{"formula": "Sc3RhPdGa3Ge", "sg": "P-6", "xc": "r²SCAN", "shear elastic modulus [GPa]": 48.9, "elastic modulus [GPa]": 129, "Poisson coefficient": 0.31, "density [g cm⁻³]": 6.67, "bulk modulus (K) [GPa]": 116, "elastic anisotropy index Aᵁ": 0.87}
{"formula": "orthorhombic CoPS", "sg": "Pmn2₁", "xc": "r²SCAN", "shear elastic modulus [GPa]": 127, "elastic modulus [GPa]": 300, "Poisson coefficient": 0.18, "density [g cm⁻³]": 5.02, "bulk modulus (K) [GPa]": 158, "elastic anisotropy index Aᵁ": 0.34, "measured": "CoPS (pyrite-type derivative, tetragonal): density = 5.08 g/cm³ (298 K, X-ray density)"}
{"formula": "RhSe4", "sg": "P21/c", "xc": "r²SCAN+rVV10", "shear elastic modulus [GPa]": 17.3, "elastic modulus [GPa]": 45.2, "Poisson coefficient": 0.31, "density [g cm⁻³]": 6.27, "bulk modulus (K) [GPa]": 33.8, "elastic anisotropy index Aᵁ": 3.9}
{"formula": "monoclinic intermetallic BaMg₉Al₃", "sg": "C2/m", "xc": "r²SCAN", "shear elastic modulus [GPa]": 30.7, "elastic modulus [GPa]": 74.3, "Poisson coefficient": 0.21, "density [g cm⁻³]": 2.42, "bulk modulus (K) [GPa]": 42.6, "elastic anisotropy index Aᵁ": 0.15}
{"formula": "tetragonal strontium niobium oxide Sr₂Nb₅O₉", "sg": "P4/mmm", "xc": "PBEsol", "shear elastic modulus [GPa]": 105, "elastic modulus [GPa]": 267}
{"formula": "rhombohedral intermetallic Sc₃MgFe₈", "sg": "R3m", "xc": "r²SCAN", "shear elastic modulus [GPa]": 63.1, "elastic modulus [GPa]": 160, "Poisson coefficient": 0.27, "density [g cm⁻³]": 5.74, "bulk modulus (K) [GPa]": 114, "elastic anisotropy index Aᵁ": 0.29}
{"formula": "Zn7Be7Se10S4", "sg": "P3", "xc": "r²SCAN", "shear elastic modulus [GPa]": 43, "elastic modulus [GPa]": 108}
{"formula": "triclinic C₂₈H₁₈N₄O₈Zn₂", "sg": "P1̄", "xc": "r²SCAN+rVV10", "shear elastic modulus [GPa]": 6.3, "elastic modulus [GPa]": 17.2, "Poisson coefficient": 0.36, "density [g cm⁻³]": 1.84, "bulk modulus (K) [GPa]": 13.6, "elastic anisotropy index Aᵁ": 12}
{"formula": "MgNi11", "sg": "C2/m", "xc": "r²SCAN", "shear elastic modulus [GPa]": 95.9, "elastic modulus [GPa]": 247, "Poisson coefficient": 0.29, "density [g cm⁻³]": 8.53, "bulk modulus (K) [GPa]": 192, "elastic anisotropy index Aᵁ": 0.97}
{"formula": "monoclinic PbFe₃O(PO₄)₃", "sg": "P2₁/m", "xc": "r²SCAN+U", "shear elastic modulus [GPa]": 42.8, "elastic modulus [GPa]": 111, "Poisson coefficient": 0.30, "density [g cm⁻³]": 4.50, "bulk modulus (K) [GPa]": 85.2, "elastic anisotropy index Aᵁ": 0.94}
{"formula": "SrMg3", "sg": "R-3m", "xc": "r²SCAN", "shear elastic modulus [GPa]": 18.2, "elastic modulus [GPa]": 45.2, "Poisson coefficient": 0.24, "density [g cm⁻³]": 2.25, "bulk modulus (K) [GPa]": 29.2, "elastic anisotropy index Aᵁ": 0.13}
{"formula": "Mg3GaO", "sg": "Pm-3m", "xc": "PBEsol", "shear elastic modulus [GPa]": 30, "elastic modulus [GPa]": 79}
{"formula": "orthorhombic hafnium titanium oxide HfTi₂O₆", "sg": "Pbcn", "xc": "r²SCAN+rVV10", "shear elastic modulus [GPa]": 90, "elastic modulus [GPa]": 236}
{"formula": "rhombohedral magnesium gallium sulfide MgGa₂S₄", "sg": "R3̄m", "xc": "r²SCAN+rVV10", "shear elastic modulus [GPa]": 24.4, "elastic modulus [GPa]": 61.5, "Poisson coefficient": 0.26, "density [g cm⁻³]": 3.36, "bulk modulus (K) [GPa]": 38.6, "elastic anisotropy index Aᵁ": 1.5}
{"formula": "tetragonal silver nickel fluoride Ag₃Ni₂F₇", "sg": "I4/mmm", "xc": "r²SCAN+U", "shear elastic modulus [GPa]": 19.1, "elastic modulus [GPa]": 53.5, "Poisson coefficient": 0.40, "density [g cm⁻³]": 6.14, "bulk modulus (K) [GPa]": 90.4, "elastic anisotropy index Aᵁ": 5.2}
{"formula": "rhombohedral TlMo(PO₄)₃", "sg": "R3̄", "xc": "r²SCAN", "shear elastic modulus [GPa]": 28, "elastic modulus [GPa]": 71}
{"formula": "Sn4S5", "sg": "C2/m", "xc": "r²SCAN", "shear elastic modulus [GPa]": 12, "elastic modulus [GPa]": 30}
{"formula": "ZB InP", "xc": "r²SCAN+rVV10", "shear elastic modulus [GPa]": 34, "elastic modulus [GPa]": 88, "measured": "shear modulus = 34.3 GPa (isotropic average of measured elastic constants), Young's modulus = 93.8 GPa (zincblende, isotropic polycrystal average)"}
{"formula": "cubic calcium copper tin oxide CaCu₃Sn₄O₁₂", "sg": "Im3̄", "xc": "r²SCAN", "shear elastic modulus [GPa]": 95.6, "elastic modulus [GPa]": 248, "Poisson coefficient": 0.29, "density [g cm⁻³]": 6.62, "bulk modulus (K) [GPa]": 201, "elastic anisotropy index Aᵁ": 0.10}
{"formula": "cubic scandium palladium germanide ScPd₂Ge", "sg": "Fm3̄m", "xc": "r²SCAN", "shear elastic modulus [GPa]": 13, "elastic modulus [GPa]": 37}
{"formula": "orthorhombic Sn₂(PO₄)Cl", "sg": "Ama2", "xc": "r²SCAN", "shear elastic modulus [GPa]": 20.3, "elastic modulus [GPa]": 50.9, "Poisson coefficient": 0.25, "density [g cm⁻³]": 4.28, "bulk modulus (K) [GPa]": 31.2, "elastic anisotropy index Aᵁ": 0.71}
{"formula": "cubic strontium manganese titanium oxide Sr₄MnTi₃O₁₂", "sg": "Im3̄m", "xc": "r²SCAN+U", "shear elastic modulus [GPa]": 124, "elastic modulus [GPa]": 306}
{"formula": "tetragonal intermetallic Sr₆MgZn", "sg": "I4/mmm", "xc": "r²SCAN", "shear elastic modulus [GPa]": 9.9, "elastic modulus [GPa]": 24.5, "Poisson coefficient": 0.24, "density [g cm⁻³]": 2.88, "bulk modulus (K) [GPa]": 15.7, "elastic anisotropy index Aᵁ": 0.17}
{"formula": "YCo2Zn3", "sg": "Imma", "xc": "r²SCAN", "shear elastic modulus [GPa]": 53.0, "elastic modulus [GPa]": 137, "Poisson coefficient": 0.29, "density [g cm⁻³]": 7.25, "bulk modulus (K) [GPa]": 108, "elastic anisotropy index Aᵁ": 0.04}